Q: What does PBEsol give for InAl2AsSb2 in Imm2?
A: The V/N is 29 Å^3/atom.

Q: What does r2SCAN give for Zn15Hf16WO48 in P1?
A: The bulk elastic modulus is 195 GPa.

Q: What does r2SCAN give for cubic GdPd2In in Fm-3m?
A: The Re ε_r at 633 nm wavelength is -4.9 and the imaginary permittivity ε″ at 633 nm is 4.5.

Task: estimate the r2SCAN result for TiVGeC in P-3m1.
Answer: shear elastic modulus 121 GPa, Young modulus 298 GPa, ν 0.23, ρ 6.10 g/cm3, B 183 GPa and universal elastic anisotropy (A_U) 0.17

Task: estimate the r²SCAN+rVV10 result for monoclinic Th4SiPTe2 in P2/m.
Answer: first-neighbor distance r(Th–P) 2.88 Å, first-neighbor distance r(Th–Si) 2.91 Å and first-neighbor distance r(Th–Te) 3.25 Å

Q: What does r²SCAN+rVV10 give for monoclinic Co3PdSe8 in C2/m?
A: The E_form is -0.3 eV per atom.

Q: What does PET-OMat-S (machine-learned potential) give for Nb2MnIr3 in P2/m?
A: The V/N is 15 Å^3/atom.

Task: estimate the r2SCAN result for orthorhombic ZrTi2Rh2In3 in Amm2.
Answer: Zr 4d projected DOS at the Fermi level (states/eV per Zr atom) 0.41, Ti 3d projected DOS at the Fermi level (states/eV per Ti atom) 0.61, Rh 4d projected DOS at the Fermi level (states/eV per Rh atom) 0.31, In 5s projected DOS at the Fermi level (states/eV per In atom) 0.022 and In 5p projected DOS at the Fermi level (states/eV per In atom) 0.16

Task: estimate the HSE06+D3 result for tetragonal In3GaSb4 in I-42m.
Answer: computed energy band gap 0.7 eV

Q: What does r2SCAN give for SrRh2As2 in P3221 (on the lattice of SrRh2P2)?
A: The lowest ω_opt(Γ) (< 0 if imaginary) is 87.02 1/cm.

Q: What does r2SCAN give for orthorhombic YPt5Ge2 in Immm?
A: The DOS(E_F) (with SOC) is 0.52 per eV per atom.

Task: estimate the MACE-MPA-0 (machine-learned potential) result for ZrHfCrSe in Amm2 (1 + 1 superlattice).
Answer: bulk elastic modulus 103 GPa

Q: What does LDA give for Ti6CoAg in I4/mmm?
A: The electronic density of states near the Fermi level (within about 0.2 eV) is 1.138 states/eV per atom.

Task: estimate the r2SCAN result for monoclinic Hf2Rh3 in C2/m.
Answer: Re ε_r at 633 nm wavelength 3.9 and imaginary permittivity ε″ at 633 nm 22

Task: estimate the PET-OMAD-S (machine-learned potential) result for PdGa in P213.
Answer: E_form -0.7 eV per atom
When it is measured, the formation enthalpy is -143 kJ/mol (by high-temperature direct synthesis calorimetry).

Task: estimate the r²SCAN+rVV10 result for the (01-18) surface of BiAlSe2 in R-3m.
Answer: work function φ 4.9 eV

Task: estimate the r²SCAN+rVV10 result for rhombohedral Cd2Al2S5 in R3m.
Answer: V/N 21 Å^3/atom

Task: estimate the r2SCAN result for Y6In3O2 in I4/mmm (+1.6% biaxial strain in the (001) plane).
Answer: strain perpendicular to the (001) plane -1.369 %

Q: What does r2SCAN give for the (011) surface plane of MnP-type CoAs (terminated by As over Co)?
A: The direction-averaged surface stress (tensile positive) is 2.2 N/m.

Task: estimate the r2SCAN result for Sr3InGa3 in C2/m.
Answer: elastic constant C46 2.5 GPa

Q: What does r²SCAN+rVV10 give for the (310) surface plane of cubic Sb in Im-3m (remark: perhaps lowered by a distortion)?
A: The surface energy per unit area is 0.2 J/m^2.

Task: estimate the PET-OMat-S (machine-learned potential) result for orthorhombic ZrNbMo2N4 in Pmm2.
Answer: lowest ω_opt(Γ) (< 0 if imaginary) 162.8 1/cm

Q: What does LDA give for tetragonal MnFe3Co3Pt in P4mm (remark: not the ground state; doubtful)?
A: The electronic density of states near the Fermi level (within about 0.2 eV) is 1.172 states/eV per atom, the spin polarization around the Fermi energy is 25.62 %, the modulus of rigidity (Hill average) is 161.4 GPa, the E_Hill is 396.0 GPa, the elastic stiffness coefficient c11 is 388.8 GPa and the elastic stiffness coefficient c12 is 179.9 GPa.

Q: What does PBEsol give for monoclinic Ba2Ca2Ag4BiSb3 in Cm?
A: The E_form is -0.7 eV per atom.

Task: estimate the HSE06 result for hexagonal SrCdSn in P63mc.
Answer: lowest ω_opt(Γ) (< 0 if imaginary) 67.62 1/cm

Task: estimate the r2SCAN result for Mg3Ni2Si3 in Cmcm.
Answer: EFG V_zz (Ni) 2.15 ×10²¹ V/m², asymmetry parameter η of the Ni EFG tensor 0.69, unsigned quadrupole coupling constant (QCC) of Ni 8.40 MHz and highest ν_NQR(Ni) 4.52 MHz

Task: estimate the r2SCAN result for orthorhombic Mo2NiB2.
Answer: elastic constant C44 199 GPa, elastic constant C55 249 GPa and elastic constant C66 199 GPa

Q: What does GW (G0W0@r²SCAN) give for orthorhombic Ge2SeS in Pmc21?
A: The computed energy band gap is 1.7 eV.
In the lab, Ge2SeS (alloy, Pnma) shows a band gap of 1.28 eV (optical absorption).

Q: What does r2SCAN give for Ag2BeSnS4 in I-42m?
A: The ordinary refractive index is 2.562 and the n (E ∥ c) is 2.617.

Q: What does HSE06 give for the (11-1) surface plane of monoclinic KBiO2 in C2/c (terminated by K over O, from the bulk band edges)?
A: The surface electron affinity χ is 1.3 eV.

Task: estimate the r2SCAN result for orthorhombic NaAg3O2 in Ibam.
Answer: average atomic basin volume of sodium from Bader analysis 7.9 Å³, average atomic basin volume of silver from Bader analysis 20.3 Å³ and average atomic basin volume of oxygen from Bader analysis 13.1 Å³

Task: estimate the r2SCAN result for rhombohedral La3Si2 in R-3 (remark: the magnetic order is undecided).
Answer: total magnetic moment per atom 0.5 Bohr magnetons per atom